First-principles data

Q: What does r²SCAN give for CoFe4VO8 in #12?
A: The E_form is -1.77 eV per atom.

Task: estimate the r²SCAN+U+rVV10 result for TlMnCrCl6 in #216.
Answer: density ρ 3.81 g/cm³ and E_compound − E_competing phases 117 meV per atom

Q: What does DFT-LDA give for rock-salt ScSb ((110) in-plane biaxial strain of +1%, no out-of-plane cell relaxation)?
A: The electronic density of states near the Fermi level (within about 0.2 eV) is 0.186 states/eV per atom and the average Fermi velocity is 6.638 10⁵ m/s.

Q: What does GGA-PBEsol give for NaInSe2 in R-3m (+1.2% biaxial strain in the (0001) plane)?
A: The lattice parameter along the a axis is 4.017 Å, the length of lattice vector c is 20.67 Å, the density ρ is 5.101 g/cm³, the avg. NN distance rNN is 2.834 Å, the minimum first-shell distance around In is 2.774 Å and the maximum first-shell bond length around indium is 2.774 Å.
Experiment gives unstrained NaInSe2 (R-3m) a = 3.972, c = 20.89 Å (powder, X-ray diffraction).

Task: estimate the GGA-PBEsol result for half-Heusler HfPtGe in F-43m (+2.4% uniaxial strain along [001]).
Answer: electron effective mass 1.02 m₀

Q: What does r²SCAN+rVV10 give for Cs2TlAlCl6 in #225?
A: The net magnetic moment μ is 0.00 μ_B/atom.

Q: What does r²SCAN+rVV10 give for Li2ZnS2 in #115?
A: The density ρ is 2.85 g/cm³, the E_compound − E_competing phases is 104 meV per atom and the cohesive energy (E_coh) is 3.41 eV per atom.

Q: What does HSE06+D3 give for TlCu2PdO4 in #139?
A: The computed smallest direct band-gap energy Eg,dir is 1.45 eV and the density ρ is 8.26 g/cm³.

Q: What does r²SCAN+U give for nantokite (CuCl)?
A: The E_form is -0.54 eV per atom.
Measurements on it find a formation enthalpy of -137.2 kJ/mol.

Task: estimate the r²SCAN, for the best-conducting or the mean polarisation result for CaMg3CdB in #164.
Answer: Epl of the lowest plasmon mode (best-conducting or average polarization) 11.94 eV

Task: estimate the DFT-LDA result for In2GaAlO6 in #8 (under biaxial strain of +1% in the (001) plane) (remark: doubtful).
Answer: directionally averaged hole effective mass (harmonic mean) 1.905 m₀

Task: estimate the r²SCAN result for Ca2RuH6 in #225.
Answer: density ρ 3.35 g/cm³, E_compound − E_competing phases -265 meV per atom and cohesive energy (E_coh) 3.43 eV per atom
As measured, it has a density of 3.32 g/cm³ (fluorite-type metal lattice).